First-principles data

trigonal GaAlTeS (P3m1, #156) was studied in r2SCAN+rVV10 and r2SCAN, where its hole Fröhlich parameter α_h equals 0.424, its hole-polaron binding energy E_b equals 17 meV and its effective longitudinal optical phonon frequency equals 39 meV.

the antifluorite Na2O (110)/orthorhombic AlInN2 (100) [wurtzite (11-20)] interface was studied in r2SCAN+rVV10 with HSE06 band edges, where its VBM of the film relative to the substrate equals -0.679 eV and its CBM of the film relative to the substrate equals 0.398 eV.

CaAl2Ge2 (P-3m1) was studied in HSE06+SOC, where its σ/τ at zero doping and T = 300 K equals 8.7 ×10¹⁸ per Ω m s, its σ/τ at zero doping and T = 600 K equals 13 ×10¹⁸ per Ω m s and its σ/τ at zero doping and T = 900 K equals 20 ×10¹⁸ per Ω m s.

rhombohedral ordered W0.6Mo0.4(0001) surface (R-3m, #166) (t_film = 9.1 Å) was studied in r2SCAN, where its mean density of states in a window of roughly ±0.2 eV centred on E_F equals 0.625 states/eV per atom.

orthorhombic VPO4 (Cmcm, #63) was studied in r2SCAN+U, where its largest sphere-integrated spin magnetic moment equals 1.52 μB and its energy of the lowest competing magnetic order relative to the lowest altermagnetic order equals -2.2 meV per magnetic atom. In the lab, it shows an ordered moment of 0.8 μB (for V, 2 K, neutron powder diffraction).

tetragonal GaN (gallium nitride) (P4_2/mnm, #136) was studied in Boltzmann equation in r2SCAN, where its relative coherence contribution to the lattice thermal conductivity at 300 K (BTE, r2SCAN) equals 0.00 %, its max/min LTC anisotropy at 300 K (DFT-r2SCAN + BTE) equals 1.34, its lowest directional κ_L at 300 K (r2SCAN, phonon BTE) equals 135.89 W/(m K), its mean relative phonon linewidth at 300 K (BTE, r2SCAN) equals 0.50 % and its r2SCAN direction-averaged lattice thermal conductivity κ_L at 300 K equals 151.5 W/(m K). Experiment gives GaN (P63mc) a thermal conductivity of 210 W/(m K) (300 K).

Ti2CrNi9 (P4/mmm) was studied in r2SCAN, where its magnetisation μ_0M equals 0.22 T and its spin polarization ratio at the Fermi level equals 89 %.

Sc4Sb3As (Cmmm) was studied in r2SCAN, where its C_abs/V of a small sphere in water (400–700 nm) equals 12 μm²/μm³ and its C_abs/V of a small sphere in water (700–1350 nm) equals 4.6 μm²/μm³.